Calculated properties

lithium cobalt hydride (Li₅Co₃H₁₂) (space group Im-3m) by PBE -> cell volume per atom 6.8 Å³/atom
tantalum lead sulfide (TaPbS₂) (space group P6₃/mmc), Bi substituting for Pb, 1 out of 8 by PBEsol -> density of states N(E) averaged over approximately EF ± 0.4 eV 0.294 states/eV per atom
B₃N₂As (space group I-4m2), -3% [100] uniaxial strain by PBEsol -> c-axis length 12.23 Å, ρ 4.715 g/cm³, mean NN distance 1.675 Å, shortest As–neighbor distance in the first coordination shell 1.942 Å, maximum distance from As to its first-shell neighbors 1.958 Å, ⟨ε⊥⟩ 0.448 %
Gd₈O₅N₄H₂ (space group R-3m) by r²SCAN -> ρ 8.44 g/cm³, energy above the lowest-energy combination of other phases 65 meV per atom, atomisation energy per atom 6.12 eV per atom
mercury cadmium sulfide (HgCd₂S₃) (space group P3m1) by LDA (remark: doubtful: the gap is so narrow that the bands may be inverted) -> conduction-band effective mass 0.04 m0
Sb₂AsS₂ (space group C2/m) by r2SCAN+rVV10 -> ρ 5.18 g/cm³, energy above the lowest-energy combination of other phases -9 meV per atom, atomisation energy per atom 3.19 eV per atom; vs observed: density 5.21 g/cm³ (pääkkönenite, X-ray density)
LiO₄I (space group I4₁/a), nanosheet, 2-layer stack by PBE+D3(BJ) -> cleavage energy Ecl 0.38 J m⁻²
W2TaC3 (space group P-6m2) by PBEsol -> ρ 15.27 g/cm³, mean NN distance 2.193 Å, lattice parameter a 2.934 Å, c-axis length 8.529 Å, average of the 6 shortest interatomic distances from the Ta site 2.256 Å
CuMn₂Ge₂O₆(OH)₄ (space group P2₁/c) by HSE06 -> computed lowest direct bandgap 3.24 eV
CdMnTe2 (space group R3m) by r2SCAN+rVV10 -> magnetization M 0.00 μB per atom
yttrium scandium aluminum nitride (YSc₂Al₃N₆) (space group C2/m), +1% biaxial strain parallel to (001) by LDA -> orientationally averaged effective hole mass (harmonic average) 0.467 m0
Y3Fe2AlSi2 (space group Cmcm) by r²SCAN -> largest atom-resolved magnetic moment 2.51 μ_B, magnetization 0.00 T, unsigned degree of spin polarisation at EF 0.0 %, energetic preference for ferromagnetism over the lowest-lying alternative ordering -48 meV per magnetic atom
antifluorite potassium telluride by PBEsol -> modulus of rigidity (Hill average) 6.97 GPa, aggregate Young's modulus Y (VRH) 18.00 GPa, C11 24.19 GPa, C12 9.49 GPa, C44 6.73 GPa
L12 FeNi₃ by rev-vdW-DF2 -> density of states N(E) averaged over approximately EF ± 0.4 eV 0.893 states/eV per atom, spin polarisation in the vicinity of the Fermi level -58.17 %, maximum spin magnetic moment on a single atom 2.824 μ_B; vs observed: ordered moment 2.99 μB (Cu3Au type, for Fe, ordered state)
rubidium niobium oxide (Rb₃NbO₈) (space group I-42m) by PBEsol -> conduction-band effective mass 1.99 m0
BiCuSCl₂ (space group Cmcm) by vdW-DF3-opt2 -> magnetization M 0.00 μB per atom
lithium lanthanum orthosilicate (space group Cc) by r²SCAN -> ρ 4.54 g/cm³, energy above the lowest-energy combination of other phases -1 meV per atom, atomisation energy per atom 6.31 eV per atom
alpha-germanium monotelluride by PBE -> cell volume per atom 28.7 Å³/atom; vs observed: GeTe (Fm-3m): volume 27.27 Å³/atom (diffraction)
lithium sulphate (space group Cmcm) by PBE -> magnetization M 0.00 μB per atom
Cd2(CO3)(SeO3) (space group P21/m) by r²SCAN -> magnetization M 0.00 μB per atom
magnesium aluminum arsenide (MgAl₂As₂) (space group R-3m) by r2SCAN+rVV10 -> ρ 3.57 g/cm³, energy above the lowest-energy combination of other phases 118 meV per atom, atomisation energy per atom 3.55 eV per atom
Sn₆SiF₁₆ (space group C2/c) by r2SCAN, of the electrons alone, at long wavelengths -> birefringence Δn 0.062, RI 1.765
Ba-Ga-Au compound BaGaAu₄ (space group P6/mmm) by r²SCAN (remark: doubtful: the cell and its end members may not have kept one structure) -> ΔH_mix relative to BaGa₅ (P6/mmm) and BaAu₅ (P6/mmm) -42.44 meV per atom
cesium palladium selenide (Cs₂PdSe₄) (space group Cmcm) by r2SCAN+rVV10 -> magnetization M 0.00 μB per atom